crystal  symmetry  functional  remark  result  measured
amorphous B24Co71Mo5 alloy  -  r2SCAN meta-GGA  a learned potential made the glass  dens. 8.38 g/cc  -
AlGaBSb3  Imm2, no. 44  HSE06 hybrid DFT  -  mass per unit volume 5.213 g/cc; mean distance to the closest neighbouring atom 2.499 Å; a-axis length 4.094 Å; unit-cell edge length b 4.109 Å; unit-cell edge length c 17.90 Å; ⟨d⟩ from the Sb site to its 4 NNs 2.540 Å  -
GaZnIO6  P321, no. 150  r²SCAN+rVV10  -  mass per unit volume 6.29 g/cc; ΔE vs. competing phases 34 meV atom⁻¹; cohesive energy 3.73 eV atom⁻¹  -
Nb2CSb MAX phase  -  r2SCAN meta-GGA  -  mass per unit volume 8.309 g/cc; mean distance to the closest neighbouring atom 2.400 Å; a-axis length 3.385 Å; unit-cell edge length c 12.87 Å; ⟨d⟩ from the Nb site to its 3 NNs 2.236 Å  a = 3.329, c = 13.21 Å (powder, X-ray diffraction)
CaBi2ZrS6  C2/c  r2SCAN meta-GGA  -  mass per unit volume 4.50 g/cc; ΔE vs. competing phases 12 meV atom⁻¹; cohesive energy 4.24 eV atom⁻¹  -
Ag5Li3Si4P8  P2, no. 3  r2SCAN meta-GGA  -  mass per unit volume 4.22 g/cc; ΔE vs. competing phases 6 meV atom⁻¹; cohesive energy 3.54 eV atom⁻¹  -
Be2Co2Sc  I4/mmm, no. 139  DFT (PBEsol)  -  mass per unit volume 5.18 g/cc; ΔE vs. competing phases 193 meV atom⁻¹; N(EF) 0.69 per eV per atom  -
a-Si0.74Ti0.15B0.11O1.945  -  r²SCAN+rVV10  a learned potential made the glass  mass density ρm 2.325 g/cc; Young's modulus (Y) 56.442 GPa; average cation CN 3.971; mean bond distance 1.633 Å; E_form -2.967 eV atom⁻¹  -
BaZnSb2O5  Pnma  r2SCAN meta-GGA  -  mass per unit volume 5.47 g/cc; ΔE vs. competing phases 70 meV atom⁻¹; cohesive energy 4.37 eV atom⁻¹  -
Bi2VLu  P4/nmm, no. 129  r²SCAN+rVV10  -  mass per unit volume 9.15 g/cc; ΔE vs. competing phases 306 meV atom⁻¹; cohesive energy 3.83 eV atom⁻¹; N(EF) 0.70 per eV per atom  -
AuNi6Ir  P4/mmm, no. 123  r2SCAN meta-GGA  -  mass per unit volume 12.84 g/cc; mean distance to the closest neighbouring atom 2.534 Å; a-axis length 3.629 Å; unit-cell edge length c 7.280 Å; ⟨d⟩ from the Au site to its 12 NNs 2.601 Å  -
Nb7Ba2O8Cl2  I4/mmm, no. 139  r2SCAN meta-GGA  -  mass per unit volume 6.35 g/cc; ΔE vs. competing phases 75 meV atom⁻¹; cohesive energy 6.32 eV atom⁻¹; N(EF) 0.23 per eV per atom  -
Sr3Li4Si2N6  C2/m, no. 12  r²SCAN+rVV10  -  mass per unit volume 3.95 g/cc; ΔE vs. competing phases -22 meV atom⁻¹; cohesive energy 4.50 eV atom⁻¹  -
Bi2AlNd  Cmcm, no. 63  r²SCAN+rVV10  -  mass per unit volume 8.34 g/cc; ΔE vs. competing phases 51 meV atom⁻¹; N(EF) 0.28 per eV per atom  -
Mo2SrO7  P1, no. 1  r2SCAN meta-GGA  -  mass per unit volume 4.54 g/cc; ΔE vs. competing phases 38 meV atom⁻¹; cohesive energy 5.75 eV atom⁻¹  -
Ni5O5·H2O  P-1  r²SCAN+U+rVV10  -  mass per unit volume 5.85 g/cc; ΔE vs. competing phases 47 meV atom⁻¹  -